r2SCAN gives CaNi2Al2 intermetallic [I4/mmm, tetragonal] a magnetic moment of 0.00 μ_B/atom.
r2SCAN predicts that Hf1 N1 Na1 O1 [R3m, rhombohedral] has a volumetric mass density of 7.67 g/cm3 and an atomisation energy per atom of 5.98 eV atom⁻¹.
r2SCAN predicts that the tantalum niobium oxide TaNb3O10 [P1, triclinic] has a heat of formation of -2.94 eV atom⁻¹.
r²SCAN+rVV10 gives Li2MgPd3In2 intermetallic [R3m, rhombohedral] a volumetric mass density of 7.52 g/cm3, an energy above the lowest-energy combination of other phases of 52 meV/atom, an atomisation energy per atom of 3.51 eV atom⁻¹ and a Fermi-level density of states of 0.30 per eV per atom.
PET-MAD-S 1.6 (machine-learned potential) gives AuAg2Cd intermetallic [P-3m1, trigonal] a frequency of the lowest Γ-point optical mode (negative values denote imaginary frequencies) of 44.75 cm^-1.
PBE predicts that Ca3Ni4Ga4 [I-43m] has a volumetric mass density of 5.18 g/cm3, an energy above the lowest-energy combination of other phases of -59 meV/atom, an atomisation energy per atom of 3.69 eV atom⁻¹ and a Fermi-level density of states of 0.42 per eV per atom.
r²SCAN+U gives the calcium iron oxide CaFeO3 [R-3c, rhombohedral] a volumetric mass density of 4.46 g/cm3 and a Fermi-level density of states of 0.114 per eV per atom.
PBE predicts that the tin molybdenum fluoride Sn2Mo3F13 [P-1, triclinic] has a maximum local magnetic moment of 1.60 Bohr magnetons, a μ_0M_s of 0.00 T and an E(lowest non-FM order) − E(FM) of -137 meV per magnetic atom.
PBEsol gives GaAlN2 [P3m1] (on the lattice of InAlN2) a calculated bandgap of 1.63 eV.
PBEsol gives TiCu intermetallic [P4/mmm, tetragonal] (lattice parameters set to TiAl values) (remark: doubtful) a maximum site-projected spin moment of 0.227 Bohr magnetons.
r2SCAN predicts that LuAlC [Cmcm] has a volumetric mass density of 7.73 g/cm3, an energy above the lowest-energy combination of other phases of 2 meV/atom, an atomisation energy per atom of 5.74 eV atom⁻¹ and a Fermi-level density of states of 0.11 per eV per atom.
WC gives a neutral missing Y atom (site 1 of 2) in bixbyite Y2O3 (40-atom supercell, Y-rich conditions) (remark: doubtful: it includes the strain energy of another functional's geometry) a formation enthalpy of 14.38 eV.
r2SCAN predicts that the zirconium lead oxide Zr5Pb3O [P63/mcm, hexagonal] has a heat of formation of -0.90 eV atom⁻¹.
r²SCAN+rVV10, with polar phonons by Feynman's polaron gives the rubidium barium phosphide RbBaP [Pnma, orthorhombic] an effective mass of the large electron polaron of 0.338 m_e.
r2SCAN predicts that elpasolite Cs2NaBiCl6 has a volumetric mass density of 3.681 g/cm3, an avg. NN distance rNN of 2.933 Å, an a-axis lattice constant of 10.86 Å and a mean distance d_avg of the 6 nearest atoms from the Na site of 2.730 Å. In the lab, it shows a = 10.843 Å (298 K, diffraction).
PBEsol predicts that zinc-blende ZnTe has an a-axis lattice constant of 6.057 Å. In experiments on ZnTe (F-43m), a = 6.104 Å (sphalerite).
PBE gives wurtzite AlN [P63mc] (at 3 GPa) a calculated minimum vertical band gap of 4.132 eV. Measurements on AlN (wurtzite, P63mc) at ambient pressure find a band gap of 6.0 eV (300 K).
LDA gives NaVO2(OH)2 [Fdd2] (compare: mixture) a DFT-LDA bandgap Eg of 3.39 eV.
PET-MAD-S 1.6+D3(BJ) (machine-learned potential) predicts that rock-salt LiF has a lattice thermal conductivity at 300 K, averaged over x, y and z of 17.87 W/m-K and a direction-averaged lattice contribution to the thermal conductivity at 300 K with every element isotopically pure of 18.01 W/m-K. Experiment gives it a thermal conductivity of 10 W/(m K) (single crystal, 273 K).
PBEsol gives the tin germanide Sn3Ge5 [P-43m, cubic] an empirically estimated Vickers hardness of 5.069 GPa, a longitudinal acoustic velocity (polycrystalline average) of 4.260 km s⁻¹, an aggregate shear-wave velocity VS of 2.468 km s⁻¹ and a Debye temperature (elastic) of 271.5 K.
MACE-MPA-0 (machine-learned potential) predicts that SrHgO2 [R-3m] (+0.75% biaxial strain in the (0001) plane) has a strain energy Es of 0.643 meV/atom and an average in-plane stress (tensile positive) of 0.641 GPa.
r2SCAN predicts that a sheet of Hf1 S2 Se6 Sn3 has an ionisation energy of 6.39 eV.
r²SCAN+rVV10 with independent particles and G0W0's gap gives MgTeCl6 [R3] a high-frequency dielectric constant ε∞ in the independent-particle approximation of 3.94, an Abbe no. of 21.2, a polarization anisotropy of the absorption onset of 0.00 eV, a theoretical maximum solar cell efficiency for a film 500 nm thick of 0.0 % and a linear absorption coefficient at a wavelength of 230 nm of 114.51 per μm.
PET-MAD-S 1.6 (machine-learned potential) gives KZnSb [P-6m2] (+1.5% biaxial strain in the (0001) plane) a lattice thermal conductivity at 300 K, averaged over x, y and z of 3.971 W/m-K, an in-plane (⊥ c) lattice thermal conductivity at 300 K of 5.378 W/m-K, a lattice contribution to the c-axis thermal conductivity at 300 K of 1.157 W/m-K and a direction-averaged lattice contribution to the thermal conductivity at 300 K with every element isotopically pure of 4.060 W/m-K.
r2SCAN gives rhombohedral Sb (remark: doubtful) a N(E) within ~0.2 eV of EF of 0.057 states/eV per atom.
r²SCAN, harmonic predicts that RhIrAl2 [Fm-3m] has a r2SCAN wavenumber of the lowest Γ-point optical phonon (negative when imaginary) of 189 cm^-1, a r2SCAN wavenumber of the highest optical mode at Γ excluding the non-analytical term of 342 cm^-1, a r2SCAN minimum phonon frequency ω_min over cell-doubling modes (< 0 if imaginary) of 118 cm^-1, a r2SCAN imaginary soft-mode frequency (most negative value, 0 if none) of 0 cm^-1, an ω_max (r2SCAN) of 420 cm^-1 and a centre of gravity of the r²SCAN vibrational density of states of 234 cm^-1.
PBEsol predicts that Ba2BeN2 [I4/mmm] (remark: doubtful) has a directionally averaged hole effective mass (harmonic mean) of 0.852 m_e.
PBEsol gives TaIrNiAl [P4mm] a frequency of the lowest Γ-point optical mode (negative values denote imaginary frequencies) of 128.0 cm^-1.
derived from G₀W₀@r²SCAN gives the indium gallium sulfide InGaS2 [R3m, rhombohedral] (start: r²SCAN) a calculated absolute difference between the G0W0 band gap and 2.3 eV of 0.02 eV.
PBEsol gives MgZn2O3 [P3m1] (+1.5% uniaxial strain along [0001]) an aggregate shear-wave velocity VS of 2.961 km s⁻¹ and a Debye temperature (elastic) of 434.9 K.
r2SCAN predicts that I1 Lu1 S1 [Pmmn, orthorhombic] (temperature: 300, carriers: holes, doping: 19) has a hole drift mobility along the second-best axis at T = 300 K from AMSET of 12 cm²/Vs, an AMSET electrical conductivity at 300 K for a hole concentration of 10¹⁹ cm⁻³ of 59 S/cm, a hole deformation potential of 2.0 eV and an electronic relative permittivity εel provided to AMSET of 4.7.
r²SCAN+rVV10, for the best-conducting or the mean polarisation gives CsPb3Sn2 [P-3m1] an energy of the lowest-lying plasmon mode for the most conducting or the mean polarization of 9.95 eV.